Calculated properties

| compound | symmetry | method | result | experiment |
|---|---|---|---|---|
| Mn$_2$Ti Laves phase | - | DFT-r2SCAN | rigidity modulus 93.1 GPa; tensile modulus 206 GPa; Poisson's ratio 0.11; density ρ 6.16 g cm⁻³; inverse volume compressibility 87.4 GPa; elastic anisotropy (universal index) 0.02 | Young's modulus 217 GPa (micro-indentation at room temperature) |
| Sc2InSe | R3m | DFT-r2SCAN | rigidity modulus 39.9 GPa; tensile modulus 101 GPa; Poisson's ratio 0.27; density ρ 5.22 g cm⁻³; inverse volume compressibility 72.3 GPa; elastic anisotropy (universal index) 0.26 | - |
| Sc4CO3 | Pm-3m | DFT-r2SCAN | rigidity modulus 140 GPa; tensile modulus 337 GPa; Poisson's ratio 0.20; density ρ 4.37 g cm⁻³; inverse volume compressibility 189 GPa; elastic anisotropy (universal index) 0.05 | - |
| CdPtZr$_6$ | F4$_1$32, No. 210 | DFT-r2SCAN | rigidity modulus 48 GPa; tensile modulus 127 GPa | - |